Simulation summary

Calculations on YCu2ScO2Se2 (P4mm) with HSE06 yield a calculated minimum direct energy gap of 2.30 eV and a calculated E_gap with SO coupling of 2.13 eV. Calculations on MgZn3S4 (No. 6) with HSE06 yield a calculated minimum direct energy gap of 3.58 eV and a calculated E_gap with SO coupling of 3.57 eV. In the lab, Zn0.75Mg0.25S (alloy, P63mc) shows a band gap of 3.95 eV (film, 300 K, optical transmission). Calculations on Cs2Gd2SeS3 (No. 156) with HSE06 yield a calculated minimum direct energy gap of 2.74 eV. Calculations on CuZnW2O8 (P1) with HSE06 yield a calculated minimum direct energy gap of 3.72 eV and a calculated E_gap with SO coupling of 3.58 eV. With HSE06, we obtain for CuZn2AlTe4 (No. 82) a calculated minimum direct energy gap of 2.05 eV and a calculated E_gap with SO coupling of 1.80 eV. Calculations on CuSbI (No. 166) with HSE06 yield a calculated minimum direct energy gap of 1.90 eV. With PBE0, we obtain for gamma-germanium nitride a calculated minimum direct energy gap of 4.26 eV. Calculations on NH4InCl4 (No. 88) with r2SCAN+rVV10 yield a calculated minimum direct energy gap of 4.21 eV.